DFT results

* Mn₂(AsO₄)(OH) [Pnnm]: r²SCAN+U shear modulus 29.7 GPa, elastic modulus (E) 78.6 GPa, ν 0.32, density 3.74 g/cm³, bulk modulus −V(∂P/∂V) 70.6 GPa, universal anisotropy index A^U 0.74 [lab value: density 3.73 g/cm³ (eveite, X-ray density)]
* Sc₂CO [Pmmn]: DFT (r2SCAN) Re(ε) at 633 nm 7.8, imaginary permittivity ε″ at 633 nm 8.3
* TaIr₃ [P6₃/mmc]: DFT (r2SCAN) V/N 15 Å3/atom [lab value: TaIr3 (Pm-3m): volume 14.67 Å³/atom (diffraction)]
* EuPdSb [Pnma], 121Sb Mössbauer resonance: DFT (r2SCAN) δ_IS (Sb, rel. to InSb) 1.46 mm/s, quadrupolar coupling constant at the Sb nucleus -4.03 mm/s, principal component of the electric field gradient at the antimony site 9.18 ×10²¹ V/m², (V_xx − V_yy)/V_zz at the Sb site 0.37
* LaNiIn₂Si [Imm2]: DFT (PBEsol) formation energy per atom -0.4 eV atom⁻¹
* Pb(111) deposited on B-terminated Mo₂B(001): r²SCAN+rVV10 separation work 1.47 J m⁻², work of adhesion (limited to the metal's work of cohesion) 0.93 J m⁻², θ_c 0 degrees, interfacial distance 2.08 Å
* Ca₂TaMoO₆ [C2/m]: r²SCAN+U and HSE06 clamped-ion dielectric permittivity ε(∞) 4.82, ε_ion 19.3, refractive index (RI) 2.19, optical birefringence 0.041, reflectivity below the band gap 0.140, electronic polarizability 16.6 Å³ per formula unit
* Rh₅AuAl₄ [P4/mmm]: DFT (r2SCAN) C11 330 GPa, C12 142 GPa, C13 151 GPa, C33 310 GPa, C44 110 GPa, C66 106 GPa
* Pb₂OSe [I-42d]: hybrid DFT (HSE06) min. optical phonon freq. at Γ (imag. as negative) -148.8 cm-1
* Ba₃Al₁₀GeO₂₀ [C2/m]: DFT (r2SCAN) K_0 136 GPa
* tetragonal CuInSe₂(103) on a tetragonal AgGaSe₂(103) substrate, fit 2: r²SCAN+rVV10 (remark: not checked against measurements) VBM of CuInSe₂ relative to AgGaSe₂ 0.49 eV, CBM of CuInSe₂ relative to AgGaSe₂ -0.32 eV
* NaCuBrI (11-20) surface [P3m1], 6.5 Å film: DFT (r2SCAN) surface electron affinity 2.8 eV
* LaBi₃Mn₈O₂₀ [Pm]: r²SCAN+U C11 166 GPa, C12 94.7 GPa, C13 107 GPa, C22 286 GPa, C23 121 GPa, C33 315 GPa
* MnNi₇ [Fm-3m]: DFT (PBEsol) max. atomic moment 3.04 Bohr magnetons, magnetisation μ_0M 1.03 T, absolute spin polarisation at the Fermi level 64 %, energy of the lowest non-ferromagnetic order relative to the ferromagnetic state 28 meV per magnetic atom
* CuAg₂P [P6₃cm]: r²SCAN+rVV10 V/N 16 Å3/atom
* Cs₂OsO₂Cl₄ [I4/mmm]: MACE-MPA-0 (machine-learned potential) V/N 32 Å3/atom